DFT results

## Be₂Ge₂Hf₃Te₂Zr in P6̄m2, element: Ge
r2SCAN+rVV10, harmonic results
frequency of the lowest-lying optic mode at the Brillouin-zone centre (r²SCAN, imaginary taken as negative): 74 1/cm
r2SCAN frequency of the highest-lying Γ phonon before the LO-TO correction: 621 1/cm
lowest cell-doubling phonon frequency (r2SCAN, negative if imaginary): 37 1/cm
wavenumber of the largest imaginary mode at the r²SCAN level (written as negative, 0 if absent): 0 1/cm
phonon cutoff frequency from r2SCAN: 656 1/cm
r2SCAN phonon frequency averaged over all modes: 230 1/cm

## Al₂CuNaTe₄ in I4̄2m, element: Cu
r2SCAN+rVV10, harmonic results
frequency of the lowest-lying optic mode at the Brillouin-zone centre (r²SCAN, imaginary taken as negative): 46 1/cm
r2SCAN frequency of the highest-lying Γ phonon before the LO-TO correction: 343 1/cm
lowest cell-doubling phonon frequency (r2SCAN, negative if imaginary): 29 1/cm
wavenumber of the largest imaginary mode at the r²SCAN level (written as negative, 0 if absent): 0 1/cm
phonon cutoff frequency from r2SCAN: 354 1/cm
r2SCAN phonon frequency averaged over all modes: 156 1/cm

## holmium vanadate (HoVO₄) in I4₁/a
r2SCAN, harmonic results
frequency of the lowest-lying optic mode at the Brillouin-zone centre (r²SCAN, imaginary taken as negative): 117 1/cm
r2SCAN frequency of the highest-lying Γ phonon before the LO-TO correction: 849 1/cm
lowest cell-doubling phonon frequency (r2SCAN, negative if imaginary): 77 1/cm
wavenumber of the largest imaginary mode at the r²SCAN level (written as negative, 0 if absent): 0 1/cm
phonon cutoff frequency from r2SCAN: 921 1/cm
r2SCAN phonon frequency averaged over all modes: 388 1/cm
measured: HoVO4 (I41/amd): highest zone-centre phonon = 891 cm⁻¹ (Raman)